- NaMnO2 (space group P2/c), [001] axis strained uniaxially by -0.75%: PET-OMat-S (machine-learned potential) volume 11.3 Å3/atom [measured: unstrained NaMnO2 (C2/m): volume 10.70 Å³/atom (diffraction)]